With PET-MAD-S 1.6 (machine-learned potential), we obtain for the barium gallium niobium oxide Ba$_{2}$GaNbO$_{6}$ (Fm$\bar{3}$m, #225) an atomic volume of 13 A^3/atom.
Calculations on intermetallic ScMnAl (Amm2, #38) with r²SCAN yield a ΔE$_{f}$ of -0.4 eV/atom.
Calculations on the lanthanum molybdenum fluoride LaMo$_{2}$F$_{11}$ (Ibam, #72) with r2SCAN+U yield a Néel temperature of 14 K, a T$_{MF}$ of 42 K, an asymptotic Curie temperature of -47 K, a magnon band width of 9.8 meV, a highest magnon speed of 3.7 km/s and a slowest spin-wave velocity v$_{sw}$ of 1.2 km/s.
With r²SCAN, we obtain for Cu$_{2}$GeSe$_{3}$ (Cmc2$_{1}$, #36) a bulk modulus (K) of 66.8 GPa.
With r²SCAN, we obtain for Ca6MgIn3 (P21/m) an average Bader volume of Ca of 17.8 Å³, an average Bader volume of Mg of 49.0 Å³ and an average Bader volume of In of 50.1 Å³.
With HSE, we obtain for Na2Al2As3 (P21/c) a theoretical lowest direct bandgap of 1.86 eV and a theoretical fundamental gap including spin–orbit effects of 1.80 eV.
Calculations on intermetallic V$_{6}$Cu$_{3}$Ag (Amm2, #38) (-1% biaxial strain in the (100) plane) with r²SCAN yield a maximum distance from Ag to its first-shell neighbors of 3.038 angstrom and an out-of-plane strain normal to (100) of 0.775 %.
Calculations on the silver copper fluoride AgCuF$_{3}$ (P$\bar{1}$, #2) with r²SCAN yield an RMS atomic displacement (F, a axis, 298 K) of 0.149 angstrom, an rms vibrational amplitude of F in the b direction at 298 K of 0.141 angstrom and an rms vibrational amplitude of fluorine in the c direction at 298 K of 0.152 angstrom.
With r2SCAN+rVV10, we obtain for Al$_{2}$ClH$_{6}$LiO$_{6}$ (P6$_{3}$/mcm, #193) a hull distance of 0.0 meV/atom, a cohesive energy per atom of 4.55 eV/atom and a density ρ of 2.08 g/cm^3.
With r²SCAN, we obtain for intermetallic Y$_{2}$Co$_{2}$Ga (Immm, #71) an average energy of a set of vacancies of 1.57 eV.
With r2SCAN+rVV10, we obtain for cubic Ge (100) on tetragonal GeO$_{2}$ (100) an interfacial work of separation of 1.04 J/m2, a minimum interfacial distance of 1.88 angstrom and an interface dipole (ID) of -1.70 eV.
In experiments on BaCO3 (Pnma), the density is 4.3 g/cm³ (synthetic) and the bulk modulus is 48 GPa (powder, high-pressure X-ray diffraction). Calculations on BaCO3 (R3m) with r²SCAN yield a shear modulus of elasticity of 23.2 GPa, a tensile modulus of 59.8 GPa, a Poisson's ratio ν of 0.29, a density ρ of 4.38 g/cm^3, a bulk modulus (K) of 36.0 GPa and an A$_{U}$ of 2.5.
Calculations on Ba2Zn3Ga (Fmmm) with r²SCAN yield a hyperbolic window width of 0.00 eV and an average imaginary part of the interband relative permittivity (800–2500 nm) of 35.
With GGA-PBEsol, we obtain for H$_{4}$Na$_{4}$S$_{3}$Te (Cm, #8) an electron effective mass of 0.22 m₀.
Calculations on the 193Ir nuclear gamma resonance (NGR) spectrum of intermetallic LaIr$_{2}$In$_{7}$ (I4/mmm, #139) with r²SCAN yield an Ir IS vs. Ir metal of -0.19 mm/s.
Calculations on the barium cerium oxide BaCeO$_{3}$ (Imma, #74) with r²SCAN yield a NN Ce–O separation of 2.25 angstrom and a NN Ba–O separation of 2.68 angstrom.
With HSE, we obtain for Mg2CuAlSe4 (I-42m) (+1.5% biaxial strain in the (100) plane) a theoretical minimum direct band gap of 2.680 eV, a strain energy E$_{s}$ of 2.019 meV/atom and an average in-plane stress (tensile positive) of 0.883 GPa.
With HSE, we obtain for the sodium neptunium vanadium oxide Na$_{2}$NpVO$_{6}$ (C2/m, #12) a theoretical VBM–CBM gap of 2.6 eV.
Calculations on the chromium tantalum oxide Cr$_{2}$Ta$_{2}$O$_{11}$ (R$\bar{3}$m, #166) with r2SCAN+rVV10 yield an exfoliation energy normalised by in-plane area of 23.9 meV/Å², an E$_{exfoliation}$ of 42 meV/atom, an ionisation energy I of the free-standing layer of 8.71 eV and a monolayer electron affinity of 6.45 eV.
With HSE, we obtain for the neutral Si vacancy (V$_\text{Si}$) (site 2 of 2) in a sheet of As$_{2}$Si (48-atom cell) an E$_{vac}$ − E$_{CBM}$ of 4.8 eV.
Calculations on Ni3Si on Si(111), with segregated Al with r²SCAN yield a γ$_{int}$ of 0.29 J/m2.
Calculations on the strontium scandium oxide Sr$_{3}$Sc$_{4}$O$_{9}$ (R3, #146) with r²SCAN yield a pressure coefficient of the highest-frequency mode of 7.2 cm-1/GPa, a mode Grüneisen parameter of the highest-frequency phonon of 1.32, a lowest mode gamma of vibrations at 50 cm-1 or higher of 0.49 and a bulk modulus B of 133 GPa.
Calculations on non-crystalline Se$_{0.61}$Sb$_{0.29}$Ge$_{0.1}$ with r2SCAN+rVV10 (remark: a learned potential made the glass; this method failed its lab check; its conductivities tend to be low) yield a 600 K thermal conductivity by the Allen-Feldman (AF) method of 0.163 W/(m K).
With r2SCAN+rVV10, we obtain for trigonal Ag$_{2}$F (01$\bar{1}$1) on trigonal MgBr$_{2}$ (0001) (remark: this method failed a lab check: work of separation) an interfacial work of separation of 0.35 J/m2.
With PET-OMat-S (machine-learned potential), we obtain for the gold gallium telluride AuGa$_{5}$Te$_{8}$ (P$\bar{4}$2m, #111) a lowest zone-centre optic mode frequency (negative when imaginary) of 24.77 cm⁻¹, an average κ$_{L}$ at 300 K of 0.810 W/(m K), a phonon thermal conductivity perpendicular to the c-axis at 300 K of 1.046 W/(m K), a lattice thermal conductivity κ$_{L}$ along c at 300 K of 0.338 W/(m K) and a directionally averaged lattice thermal conductivity at 300 K without isotope scattering of 0.817 W/(m K).
Calculations on intermetallic BaLa$_{3}$Ag$_{4}$ (P4/mmm, #123) with r2SCAN+SOC yield a mean density of states in a window of roughly ±0.4 eV centred on E$_{F}$ of 0.886 states/eV per atom.
As measured, CSi (6-layer polytype, P63mc) at ambient pressure has a volume of 10.36 Å³/atom (diffraction). With PET-OMat-S (machine-learned potential), we obtain for 6H-CSi (P6$_{3}$mc, #186) (at 2.5 GPa) an atomic volume of 10 A^3/atom.
With PET-MAD-S 1.6 (machine-learned potential), we obtain for B$_{2}$In$_{2}$N$_{5}$Sc (Cm, #8) (remark: without LO-TO splitting) a highest-frequency Γ mode without LO–TO splitting of 1025 cm⁻¹.
With r²SCAN, we obtain for the tungsten niobium carbide WNbC$_{2}$ (R3m, #160) a ΔE$_{f}$ of -0.3 eV/atom.
With r²SCAN, we obtain for intermetallic Cu$_{7}$Cd (Fm$\bar{3}$m, #225) (+1.5% uniaxial strain along [001], other dimensions held) a mean nearest-neighbour distance of 2.610 angstrom, a shortest Cd nearest-neighbour distance of 2.610 angstrom and a maximum distance from Cd to its first-shell neighbors of 2.630 angstrom.
With HSE, we obtain for BaSrCa2Cu (P2/m) a mean density of states in a window of roughly ±0.4 eV centred on E$_{F}$ of 0.853 states/eV per atom.
With MACE-MPA-0 (machine-learned potential), we obtain for intermetallic Ni$_{2}$AuSn (Cmcm, #63) a bulk modulus B of 144 GPa.